Simulation summary

| Compound | Space group | Case | Theory | Remark | Result | measured |
|---|---|---|---|---|---|---|
| Sc₃MoN₄ | I-43m, no. 217 | - | r2SCAN meta-GGA | - | calculated density 5.47 g cm⁻³; energy relative to competing phases -35 meV/atom; cohesive energy (E_coh) 6.41 eV/atom | - |
| KAsS₃ | Immm, no. 71 | - | GGA-PBEsol | - | average electron effective mass 0.58 mₑ | - |
| I4/mmm TiGa3(001) on R-3c LaAlO3(01-12) | - | - | r2SCAN+rVV10 | - | shortest interatomic distance across the interface 1.85 Å | - |
| Zr₂InN (0001)/InGaAs₂ (112) [zincblende (110)] stack | - | - | r2SCAN+rVV10 | - | shortest interatomic distance across the interface 2.63 Å; interface dipole potential 0.45 eV | - |
| AgZn₂MnS₄ | I-42m, no. 121 | - | r2SCAN meta-GGA | - | wavelength of the dip in reflectivity 750 nm; dip reflectivity R_dip 5 % | - |
| fluorite europium difluoride | - | - | r2SCAN meta-GGA | - | magnetic polarization J 1.67 T | - |
| SiO₂ (100) [I-42d] deposited on LaCuOSe (100) | - | - | r2SCAN+rVV10 with HSE06 band edges | - | valence band lineup (film measured from the substrate) -3.42 eV; conduction band lineup (film measured from the substrate) 1.78 eV | - |
| Cu₆S₂Se | I4/mmm, no. 139 | - | DFT-LDA | - | theoretical E_gap 0.00 eV | - |
| Ga₆PAs₅ | C2, no. 5 | - | PET-OMat-S (machine-learned potential) | - | volume 23.3 A^3/atom | - |
| NH₄B₃O₅ | C2/c, no. 15 | - | r2SCAN meta-GGA | - | average frequency weighted by the N partial VDOS 637 cm^-1; average frequency weighted by the H partial VDOS 1739 cm^-1; average frequency weighted by the B partial VDOS 873 cm^-1; average frequency weighted by the O partial VDOS 590 cm^-1 | - |
| Fe₄Zn₅ | I4/mmm, no. 139 | - | r2SCAN+SOC | - | total spin magnetisation (μ₀M_spin) 1.07 T | - |
| BaCu₂O₂ | I4₁/amd, no. 141 | - | GGA-PBEsol | - | isotropic shear modulus μ (Hill approximation) 21.89 GPa; Young's modulus E in the Hill approximation 59.98 GPa; C11 106.3 GPa; C12 39.13 GPa; C13 68.13 GPa; C33 167.9 GPa | - |
| InAlN₂ | I-42d, no. 122 | Al-on-In antisite (Al(In)), atomic chemical potentials pinned by the products of host decomposition | r2SCAN with HSE06 band edges | - | formation energy ΔEf with the Fermi level at the center of the bandgap 0.35 eV | - |
| Al₂TiO₅ (aluminium titanate) | Cmc2₁, no. 36 | electrons | HSE06+SOC | - | peak relaxation-time-normalized power factor at 300 K 18 ×10¹⁰ W/(m K² s); peak relaxation-time-normalized power factor at 600 K 30 ×10¹⁰ W/(m K² s); peak relaxation-time-normalized power factor at 900 K 34 ×10¹⁰ W/(m K² s) | - |
| Sr2Ir3Sb | R-3m | - | r2SCAN meta-GGA | - | calculated density 11.86 g cm⁻³; energy relative to competing phases 189 meV/atom; N(EF) 0.55 per eV per atom | - |
| RuGa2 | Fddd | Si on Ga's site | HSE06 hybrid DFT | - | E(0/+1) - E_VBM 0.58 eV; E_CBM - E(0/+1) 0.00 eV | - |
| MgNb₂V₂O₈ | C2, no. 5 | - | HSE06 hybrid DFT | - | theoretical E_gap 2.16 eV | - |
| Y₃Au₂In₄ | C2/m, no. 12 | - | r2SCAN meta-GGA | - | volume 24.1 A^3/atom | - |
| Ag₂Cr₂SbS₆ | C2/m, no. 12 | temp. 300 K | r2SCAN meta-GGA | - | κph 5.2 W/(m·K); phonon thermal conductivity of the isotopically pure crystal 5.3 W/(m·K); lattice thermal conductivity including grain-boundary scattering (100 nm grains) 3.7 W/(m·K); phonon thermal diffusivity 3.2 mm²/s; CV per unit volume 1.64 MJ/(m³ K); heat-capacity-weighted phonon–phonon linewidth in per cent of frequency 3.1 | - |
| KBaBiNbO₆ | F-43m, no. 216 | - | r2SCAN meta-GGA | - | transport spin polarization (negative if minority spins dominate) 0.00 %; minimum plasma energy ħω_p over all directions 3.00 eV; highest Drude plasma frequency along any direction 3.00 eV; resistivity scaling figure of merit ρ0 × λ 29.8 10⁻¹⁶ Ω m²; ρ × λ (best axis) 29.8 10⁻¹⁶ Ω m²; worst-axis ρλ product 29.8 10⁻¹⁶ Ω m² | - |
| Rb₃Mg₂PuCl₉ | P-3m1, no. 164 | - | r2SCAN+U | - | nearest-neighbour bond length d(Mg–Cl) 2.47 Å; nearest-neighbour bond length d(Pu–Cl) 2.81 Å; nearest-neighbour bond length d(Rb–Cl) 3.56 Å | - |
| delta-niobium mononitride | - | - | r2SCAN meta-GGA | - | isotropic modulus of rigidity 132 GPa; aggregate Young's modulus 349 GPa; ν_iso 0.321; C11 701 GPa; C33 701 GPa; C44 75.0 GPa | shear modulus = 165 GPa (Voigt average of elastic constants measured by neutron scattering), Young's modulus = 360 GPa (cubic, 298 K), Poisson's ratio = 0.26 (sound velocity), C11 = 608 GPa (295 K, neutron scattering), C44 = 117 GPa (295 K, neutron scattering) |
| CaAg₂IrF₈ | P2/m, no. 10 | - | HSE06 hybrid DFT | - | theoretical smallest direct gap 0.64 eV | - |
| In₅B₂P₅As₂ | Imm2, no. 44 | - | SevenNet-0+D3(BJ) (machine-learned potential) | without LO-TO splitting | ω_max(Γ) 633 cm^-1 | - |
| MgS₂O₇ (magnesium disulfate) | P-1, no. 2 | Li-on-Mg substitution (Li(Mg)), Wyck. 1a, frac. coords. 0 0 0 | DD-RSH-CAM | further charges may be stable | E(-1/0) - E_VBM 3.14 eV; E_CBM - E(-1/0) 8.30 eV | - |
| ZnTiTeO₆ | P312, no. 149 | - | r2SCAN meta-GGA | - | volume 11.1 A^3/atom | - |
| Y₂NiIr₃Si₄ | P-4m2, no. 115 | - | r2SCAN meta-GGA | - | formation energy -1.04 eV/atom | - |
| TiIrAl5 | P4/mmm | neutral Al vacancy (12-fold site), 28-atom cell, from the pure elements | GGA-PBEsol | - | energy of formation 1.61 eV | - |
| YGaI | P-3m1, no. 164 | - | HSE06+SOC | - | undoped Seebeck coefficient α at 300 K (scattering rate ∝ DOS) -41 uV/K; undoped Seebeck coefficient α at 600 K (scattering rate ∝ DOS) -64 uV/K; undoped Seebeck coefficient α at 900 K (scattering rate ∝ DOS) -80 uV/K | - |
| UCuAs2 | P4/nmm | - | r2SCAN meta-GGA | - | net magnetic moment μ 0.61 Bohr magnetons per atom | saturation moment per atom = 0.3175 μB (single crystal, magnetisation) |
| SrMg4Pd2 | P42/mnm | - | r2SCAN meta-GGA | - | density of states at the Fermi level 0.46 per eV per atom | - |
| LiAgPbBr₄ | Imma, no. 74 | - | r2SCAN+rVV10 | - | bromine 4p band centre (filled states only, valence band top at zero) -2.08 eV | - |